Formula  Symmetry  System  lab value  Functional  Remark  Result
intermetallic V$_{2}$Mn$_{5}$Co$_{2}$Al$_{3}$  P-3m1  -  -  r2SCAN+DMFT at 600 K with a fixed double counting, paramagnetic, with an assumed rate for phonons  -  electrical resistivity at 600 K from dynamical mean-field theory 217 uOhm cm; Seebeck coefficient S at T = 600 K from dynamical mean-field theory 11 μV K⁻¹
C15 Mo$_{2}$Zr  -  -  -  r2SCAN meta-GGA  -  median phonon energy weighted by contribution to the resistivity at 77 K 19 meV
Al2Se3  Imm2  (011) surface  -  r2SCAN meta-GGA  -  surface energy per unit area 0.52 J m⁻²
As$_{2}$BaCu$_{2}$MnO$_{2}$Sr  I4mm  -  -  r2SCAN meta-GGA  -  11 component of the elastic stiffness tensor in Voigt notation 162 GPa; 12 component of the elastic stiffness tensor in Voigt notation 57.3 GPa; 13 component of the elastic stiffness tensor in Voigt notation 55.6 GPa; 33 component of the elastic stiffness tensor in Voigt notation 95.9 GPa; 44 component of the elastic stiffness tensor in Voigt notation 59.4 GPa; 66 component of the elastic stiffness tensor in Voigt notation 66.0 GPa
Mg$_{4}$Nb$_{2}$O$_{9}$ (magnesium niobium oxide)  P-3c1  -  -  r2SCAN meta-GGA  -  √⟨u_c²⟩ of Mg at 298 K 0.079 angstrom; square root of the mean-square displacement (MSD) of Mg along an axis normal to c at 298 K 0.071 angstrom; √⟨u_c²⟩ of Nb at 298 K 0.055 angstrom; square root of the mean-square displacement (MSD) of Nb along an axis normal to c at 298 K 0.062 angstrom; √⟨u_c²⟩ of O at 298 K 0.077 angstrom; square root of the mean-square displacement (MSD) of O along an axis normal to c at 298 K 0.071 angstrom
Na$_{2}$O (disodium oxide)  Fm-3m  -  density = 2.39 g/cm³ (298 K), bulk modulus = 55.6 GPa (synchrotron powder X-ray diffraction in a diamond anvil cell)  r2SCAN meta-GGA  -  modulus of rigidity 34.7 GPa; modulus of elasticity in tension 85.4 GPa; Poisson ratio 0.23; crystallographic density D$_{x}$ 2.48 g/cm³; B 52.6 GPa; Ranganathan–Ostoja-Starzewski anisotropy index 0.25
Ge$_{23}$Sb$_{23}$Te$_{25}$Se$_{29}$ glass  -  -  -  r2SCAN+rVV10  a learned potential made the glass  harmonic heat capacity at 100 K 0.193 J/g·K; harmonic heat capacity at 150 K 0.220 J/g·K; harmonic heat capacity at 200 K 0.232 J/g·K; harmonic heat capacity at 250 K 0.238 J/g·K; harmonic heat capacity at 300 K 0.242 J/g·K; harmonic heat capacity at 400 K 0.246 J/g·K
LaRhCuGa2  P4/nmm  -  -  r2SCAN meta-GGA  -  Im ε$_{inter}$ at ħω = 3 eV 8.7; Im ε$_{inter}$ at ħω = 5 eV 6.5
Ti$_{3}$NbAu$_{2}$C$_{2}$ (titanium niobium gold carbide)  P3m1  -  -  r2SCAN meta-GGA  -  reflectance at 450 nm 48 %; reflectance at 550 nm 48 %; reflectance at 633 nm 49 %; reflectance at 650 nm 51 %
Fm-3m Ag(100) on P-3m1 CaZn2P2(0001)  -  -  -  r2SCAN+rVV10  -  minimum distance across the interface d$_{min}$ 2.55 angstrom; potential step due to the interface dipole 0.120 eV
GaAs(100)–CaAg interface  -  -  -  r2SCAN with HSE06 band edges  this method failed its lab check  Schottky barrier Φ$_{n}$ 0.30 eV; Schottky barrier Φ$_{p}$ 0.93 eV
intermetallic PuPdGa  P6$_{3}$/mmc  -  -  r2SCAN meta-GGA  -  density of states at the Fermi level with spin-orbit coupling 0.71 per eV per atom
Cs$_{6}$K$_{3}$GaSb$_{4}$ (cesium potassium gallium antimonide)  P6$_{3}$/mmc  -  density = 4.075 g/cm³ (hexagonal, calculated from X-ray cell)  r2SCAN+rVV10  -  modulus of rigidity 9.0 GPa; modulus of elasticity in tension 22.8 GPa; Poisson ratio 0.26; crystallographic density D$_{x}$ 4.13 g/cm³; B 15.8 GPa; Ranganathan–Ostoja-Starzewski anisotropy index 0.03
Ge$_{12}$Ni$_{7}$O$_{32}$Zn  Cm  -  -  r2SCAN+U  -  heat of formation -1.68 eV per atom
SnHfMoS6  P3m1  at 2 GPa  -  r2SCAN+rVV10  -  unit cell dimension a 3.501 angstrom; c 16.99 angstrom; crystallographic density D$_{x}$ 5.392 g/cm³; ⟨d$_{NN}$⟩ 2.498 angstrom; shortest Hf–neighbor distance in the first coordination shell 2.509 angstrom; distance from Hf to its farthest first-shell neighbor 2.510 angstrom
Cd$_{2}$Mg$_{2}$S$_{4}$SeTeZn$_{2}$  Cm  2 + 2 superlattice  -  GGA-PBEsol  doubtful  orientationally averaged effective hole mass (harmonic average) 0.325 m_0
intermetallic RhPd$_{3}$  Pmmn  -  -  MS-B86bl  -  magnetization M 0.00 μB/atom
NbS$_{2}$Se$_{6}$W$_{3}$  P3m1  -  -  HSE06+D3(BJ)  -  atomic volume 18.7 Å3/atom
Ag2Co2US6  C2/m  -  -  r2SCAN meta-GGA  -  spontaneous magnetization 0.12 T; spin polarisation P(E$_{F}$) 100 %
SiSe$_{2}$ (silicon diselenide)  P6$_{3}$mc  -  SiSe2 (phase not stated): band gap = 2.4 eV  HSE06 hybrid DFT  -  calculated energy gap 0.93 eV
Ba$_{6}$O$_{5}$Se  C2/m  -  -  r2SCAN meta-GGA  -  Se-site V$_{zz}$ 1.19 ×10²¹ V/m²; EFG asymmetry (Se) 0.28
Zr$_{0.53}$Hf$_{0.4}$La$_{0.07}$O$_{0.786}$N$_{0.786}$ glass  -  -  -  r2SCAN+rVV10  a learned potential made the glass  mean Born effective charge (BEC) on hafnium atoms 4.87 e; mean Born effective charge (BEC) on lanthanum atoms 4.43 e; mean Born effective charge (BEC) on nitrogen atoms -3.45 e; mean Born effective charge (BEC) on oxygen atoms -2.82 e; mean Born effective charge (BEC) on zirconium atoms 5.06 e
AtCaHO  C2/m  -  -  r2SCAN shifted to the HSE06 gap  -  RI at 589 nm (9° from the c axis) 2.02; refractive index n$_{b}$ at 589 nm 2.04; refractive index at 589 nm nearly normal to the bc plane 2.06
Co2InSnO6  R3  -  -  r2SCAN+U shifted to the HSE06 gap  -  optical absorption edge at 1 μm⁻¹ (direct transitions only) 3.53 eV; calculated absorption onset relative to the band gap 0.31 eV; optical absorption edge at 10 μm⁻¹ (direct transitions only) 3.62 eV; 589 nm absorption coefficient due to k-conserving transitions 0.00 per μm; ideal solar cell efficiency for a 0.5 μm thick absorber with direct absorption only 1.1 %